{"formula": "BaSnS3", "sg": "Pnma", "case": "(112) slab, outermost layer half a layer of S, subsurface half a layer of S and 2 S", "xc": "r2SCAN+rVV10", "calculated surface gap [eV]": 0.87}
{"formula": "Mg4NiO5", "sg": "C2/m", "xc": "r2SCAN+U", "heat capacity per unit mass at constant volume and 298 K [J g⁻¹ K⁻¹]": 0.789}
{"formula": "SrAl2Ge2O8", "sg": "C2/c", "xc": "HSE06 hybrid DFT", "calculated bandgap energy [eV]": 5.77}
{"formula": "Tl3Nd2AcTe6", "sg": "C2/m", "xc": "r2SCAN+rVV10", "energy separation between the two highest valence bands [eV]": 0.86}
{"formula": "PrZn3MnN4", "sg": "P1", "xc": "r2SCAN meta-GGA", "cell volume per atom [Å3/atom]": 12.4}
{"formula": "Sr2ScSb2", "sg": "Ibam", "xc": "r2SCAN+rVV10", "magnitude of the Sc spin magnetic moment with spin-orbit coupling [μB]": 0.55}
{"formula": "CoTa2S5", "sg": "Cmcm", "xc": "HSE06 hybrid DFT", "calculated bandgap energy [eV]": 0.25}
{"formula": "Ti3Pt2CoAl3", "sg": "P-62m", "xc": "DFT (PBEsol)", "remark": "without LO-TO splitting", "highest Γ-point phonon frequency [cm-1]": 365}
{"formula": "Sr6ScCr(BO3)6", "sg": "R-3", "case": "at 600 K", "xc": "r2SCAN+U", "frequency at 50% cumulative lattice thermal conductivity [cm-1]": 59, "frequency at 90% cumulative lattice thermal conductivity [cm-1]": 196}
{"formula": "ordered ZrS0.5Te0.25Se1.25", "sg": "P1", "xc": "TASK", "hole effective mass (harmonic mean over directions) [m0]": 0.289}
{"formula": "Sc11Nb3O24", "sg": "P1", "xc": "r2SCAN+rVV10", "magnetic moment per atom [Bohr magnetons per atom]": 0.00}
{"formula": "GaAl4P4As", "sg": "I-4", "case": "Te substituting for P, 1 in 16", "xc": "PET-OMat-S (machine-learned potential)", "ΔE_sub [eV]": 0.77}
{"formula": "Ni4Ta2O9", "sg": "P-3c1", "xc": "PBEsol+DMFT at 600 K", "DMFT magnetic-ion character of the band-edge states (lesser of the two edge values, 0 if there is no gap or a broad band defines it) [%]": 11}
{"formula": "LaCeAl2O6", "sg": "P4/mmm", "xc": "r2SCAN+U shifted to the HSE06 gap", "direct optical absorption onset E_onset at 1 μm⁻¹ [eV]": 5.31, "calculated absorption edge offset above Eg [eV]": 2.00, "direct optical absorption onset E_onset at 10 μm⁻¹ [eV]": 6.38, "α_dir(589 nm) [per μm]": 0.00, "maximum theoretical PV efficiency for a 0.5-micrometer-thick absorber (direct absorption only) [%]": 0.0}
{"formula": "Dy2O2Te", "sg": "I4/mmm", "xc": "r2SCAN meta-GGA", "cell volume per atom [Å3/atom]": 19.0, "experimental value": "volume = 19.09 Å³/atom (diffraction)"}
{"formula": "NaFeAl4O8", "sg": "P2/m", "xc": "r2SCAN+U", "ΔHf [eV atom⁻¹]": -2.91}
{"formula": "Mg3ZrIr4", "sg": "P4/mmm", "xc": "r2SCAN meta-GGA", "number of electrons in occupied 4d states per Zr atom": 3.1, "EF-referenced center of mass of the occupied Zr 4d partial DOS [eV]": -3.02, "number of electrons in occupied 5d states per Ir atom": 8.4, "EF-referenced center of mass of the occupied Ir 5d partial DOS [eV]": -2.33}
{"formula": "MgPb3Sn2Te6", "sg": "C2/m", "xc": "r2SCAN meta-GGA", "remark": "doubtful", "conduction-band effective mass [m0]": 0.21}
{"formula": "ZrWMoN2", "sg": "Cc", "xc": "MACE-MPA-0 (machine-learned potential)", "lowest zone-center optical phonon frequency (negative if imaginary) [cm-1]": 34.09}
{"formula": "TiPd4Au3", "sg": "I4/mmm", "case": "Au(Ti)^{×}, supercell of 32 atoms", "xc": "r2SCAN meta-GGA", "electronic density of states near the Fermi level (within about 0.4 eV) [states/eV per atom]": 0.448}
{"formula": "Ba2AlSi", "sg": "Amm2", "xc": "r2SCAN meta-GGA", "imaginary part of the interband dielectric function at 3 eV": 12, "imaginary part of the interband dielectric function at 5 eV": 5.4}
{"formula": "ZnSb2O6", "sg": "P4_2/mnm", "xc": "G0W0 with spin-orbit coupling", "calculated bandgap energy [eV]": 3.25, "experimental value": "band gap = 3.38 eV (tri-rutile, single crystal, optical absorption)"}
{"formula": "BeGa2GeN4", "sg": "I-42m", "case": "(102) surface", "xc": "r2SCAN meta-GGA", "surface energy per unit area [J m⁻²]": 2.15}
{"formula": "CaCuGa", "sg": "Imm2", "xc": "r2SCAN meta-GGA", "number of electrons in occupied 3d states per Cu atom": 9.8, "EF-referenced center of mass of the occupied Cu 3d partial DOS [eV]": -2.94, "number of electrons in occupied 4s states per Ga atom": 1.4, "EF-referenced center of mass of the occupied Ga 4s partial DOS [eV]": -6.15, "number of electrons in occupied 4p states per Ga atom": 3.0, "EF-referenced center of mass of the occupied Ga 4p partial DOS [eV]": -2.03}